| compound | symmetry | case | lab value | theory | remark | result |
|---|---|---|---|---|---|---|
| SiBCP | P3m1 | - | - | r²SCAN+rVV10 | - | formation energy per atom -0.27 eV per atom |
| Zr2NiRhCu2In2 | P-4m2 | - | - | r²SCAN | - | Im ε_inter at ħω = 3 eV 15; Im ε_inter at ħω = 5 eV 11 |
| Hf1 Pt2 Rh1 | P4/mmm, #123 | - | - | r²SCAN | - | elastic stiffness constant C11 373 GPa; elastic stiffness constant C12 184 GPa; elastic stiffness constant C13 190 GPa; elastic stiffness constant C33 375 GPa; elastic stiffness constant C44 145 GPa; elastic stiffness constant C66 145 GPa |
| Cl6 Li2 Ti1 | P-31m, #162 | - | - | r²SCAN+rVV10 | - | calculated min. direct gap 2.632 eV |
| P7 Pd12 Sr2 | P-3, #147 | - | - | r²SCAN | - | real relative permittivity (n² − k²) at 633 nm -5.6; imaginary relative permittivity (2nk) at 633 nm 16 |
| manganous oxide (MnO) | R-3m, #166 | - | MnO (cubic, Fm-3m): formation enthalpy -385.1 kJ/mol, or -1.996 eV/atom (298 K) | HSE | - | formation energy per atom -1.86 eV per atom |
| Sn4GeSi3 | R3m | - | - | GFN1-xTB (tight binding) | - | wavenumber of the lowest-lying optical phonon at the Brillouin zone centre (negative if imaginary) 18.53 cm^-1 |
| As1 Mo1 P1 | Cmc21, #36 | - | - | r²SCAN | - | mean atomic volume 15.8 Å³ per atom |
| B-Si-O-N glass (cation ratio B:Si = 53:47, N/(N+O) = 0.45) | - | - | - | r²SCAN+rVV10 | a learned potential made the glass | longitudinal sound velocity vl 7.16 km/s; shear-wave velocity VS 4.09 km/s |
| C6H8N2O2 | P21/c | - | volume 8.64 Å³/atom (173 K, diffraction) | r²SCAN+D4 | - | mean atomic volume 8.5 Å³ per atom |
| BaAlCl5 | C2/c | - | - | r²SCAN+rVV10 | - | convex hull distance ΔE_hull 119 meV atom⁻¹; cohesive energy 4.04 eV per atom; crystallographic density Dx 2.32 g cm⁻³ |
| lithium iridate (Li2IrO3) | P21/m, #11 | (001) face | - | PET-MAD | - | machine learning force field (MLFF) energy of nondissociative H2O adsorption at MLFF-relaxed geometries -0.94 eV |
| thallous oxalate (Tl2C2O4) | P21/c, #14 | CB electrons | - | HSE06 + spin-orbit coupling | - | 300 K Seebeck coefficient when doped to 1e+18 carriers per cubic centimeter -604 μV K⁻¹; 300 K Seebeck coefficient when doped to 1e+19 carriers per cubic centimeter -408 μV K⁻¹; 300 K Seebeck coefficient when doped to 1e+20 carriers per cubic centimeter -227 μV K⁻¹; 300 K Seebeck coefficient when doped to 1e+21 carriers per cubic centimeter -96 μV K⁻¹ |
| Au1 Ga2 In1 La1 | Imm2, #44 | - | - | r²SCAN | - | formation energy per atom -0.68 eV per atom |
| Au5 Cr1 | Cmmm, #65 | - | - | BLYP | - | DOS within ~0.4 eV of EF 0.408 states/eV per atom; spin polarization near the Fermi level 13.78 %; maximum local spin moment 3.947 μB |
| Rb4Ce3BiS8 | R-3m | - | - | r²SCAN+rVV10 | - | convex hull distance ΔE_hull 0.0 meV atom⁻¹; cohesive energy 4.55 eV per atom; crystallographic density Dx 4.35 g cm⁻³; formation enthalpy with spin-orbit coupling -1.807 eV per atom |
| Ag3 Mg4 | I4/mmm, #139 | (100) face, film thickness 6.6 Å | - | HSE | doubtful: it includes the strain energy of another functional's geometry | surface energy per unit area 0.95 J m-2 |
| Mg2C3 | Pnnm | N on C's site, site 4g at 0.21 0.88 0, in the growth that favours it most | - | r²SCAN with HSE06 band edges | further charges may be stable | ΔHf (EF = E_VBM + Eg/2) 0.98 eV |
| As2 Ca1 Cu1 Y1 | P63mc, #186 | - | - | r²SCAN | - | elastic shear modulus 49 GPa; Young's modulus of elasticity 119 GPa |
| Cu6 Y1 Zr1 | Pmm2, #25 | - | - | r²SCAN | - | Fermi-level DOS projected onto Y 4d orbitals (per eV per Y atom) 0.82; Fermi-level DOS projected onto Zr 4d orbitals (per eV per Zr atom) 1.88; Fermi-level DOS projected onto Cu 3d orbitals (per eV per Cu atom) 0.12 |
| titanium aluminide (101)/BaO-terminated cubic perovskite-structured barium zirconate (001) stack | - | - | - | r²SCAN+rVV10 with HSE06 band edges | - | n-type barrier height 1.26 eV |
| S1 Sc2 Sn1 | R3m, #160 | - | - | r²SCAN | - | optical absorption per unit volume of a small spherical particle in water between 400 and 700 nm 20 μm²/μm³; optical absorption per unit volume of a small spherical particle in water between 700 and 1350 nm 5.4 μm²/μm³ |
| Cd1 Ga4 O8 Zn1 | C2/m, #12 | +2.4% [001]/[010] shear strain | - | GGA-PBEsol | - | wavenumber of the lowest-lying optical phonon at the Brillouin zone centre (negative if imaginary) 72.75 cm^-1 |
| Al4 Co2 Ni1 Rh1 | R-3m, #166 | (10-10) face, film thickness 5.9 Å | - | DFT-LDA | - | E_vac − EF 4.42 eV |
| Ba1 Cr1 F7 Mg1 | P21/c, #14 | - | - | r²SCAN+U | - | spacing between the uppermost valence band and the next one of like spin 0.00 eV; energy separation between the spin-up and spin-down valence-band maxima 1.46 eV |
| Np3 Tl1 | Pm-3m, #221 | - | - | r²SCAN | - | magnetic moment 3.57 Bohr magnetons per atom |
| Au1 Ba2 Co1 N1 | P4/mmm, #123 | +0.5% equibiaxial strain in (001) | - | PET-OMat-S (machine-learned potential) | - | mean atomic volume 24.3 Å³ per atom |
| Hf2 In1 Nb1 | P4/mmm, #123 | (101) face, a half-occupied layer of Nb termination above Hf | - | r²SCAN | - | E_vac − EF 3.72 eV |
| AgCuFe2O4 | P-6m2 | - | - | r²SCAN+U | - | convex hull distance ΔE_hull 59 meV atom⁻¹; crystallographic density Dx 6.03 g cm⁻³ |
| ZrGe2F8 | C2/m | holes | - | r²SCAN + spin-orbit coupling | - | 600 K Seebeck coefficient when doped to 1e+18 carriers per cubic centimeter 778 μV K⁻¹; 600 K Seebeck coefficient when doped to 1e+19 carriers per cubic centimeter 580 μV K⁻¹; 600 K Seebeck coefficient when doped to 1e+20 carriers per cubic centimeter 382 μV K⁻¹; 600 K Seebeck coefficient when doped to 1e+21 carriers per cubic centimeter 186 μV K⁻¹ |
| palmierite-type Ba3P2O8(0001)/rhombohedral Bi2Te2S(0001) | - | - | - | r²SCAN+rVV10 | - | W_sep 0.24 J m-2; closest atomic contact across the interface 3.54 Å; interfacial dipole shift -0.27 eV |
| alpha-mercury diiodide | - | - | - | r²SCAN+rVV10 | - | I-site Vzz -51.2 ×10²¹ V/m²; EFG asymmetry parameter η at the I site 0.44; magnitude of the I quadrupole coupling constant 852 MHz; highest I NQR frequency 247 MHz |